First-principles data

crystal	space group	system	functional	result	lab value
Mg3AuPt2	P4/mmm	at 3 GPa	r2SCAN meta-GGA	lowest optical phonon at the zone centre (negative if imaginary) 65.08 cm⁻¹	-
H3B3O6	Pnma	-	r2SCAN+rVV10	shear modulus 9.6 GPa; Young's modulus 25.4 GPa; Poisson ratio 0.32; density 1.95 g/cm³; hydrostatic bulk modulus 18.3 GPa; universal anisotropy index 11	density 1.78 g/cm³ (III, orthorhombic)
La5BaSb6	C2/m	-	r2SCAN+rVV10	shear modulus 23.7 GPa; Young's modulus 61.6 GPa; Poisson ratio 0.30; density 6.00 g/cm³; hydrostatic bulk modulus 51.5 GPa; universal anisotropy index 2.6	-
Ca2GeSe4	P21	-	r2SCAN+rVV10	mean electron mass 0.65 electron masses	-
Cu2BiNaF8	I422	-	r2SCAN meta-GGA	mean electron mass 26.00 electron masses	-
Ca7Rh2Au2	Imm2	-	r2SCAN meta-GGA	resistivity times mean free path along worst axis 44.3 ×10⁻¹⁶ Ω m²	-
USb2	P4/nmm	-	rMS-RPBEl	theoretical band gap 0.0 eV	band gap 0 eV (a metal, no gap)
RbZnAs	P63/mmc	-	r2SCANh	theoretical band gap 1.2 eV	-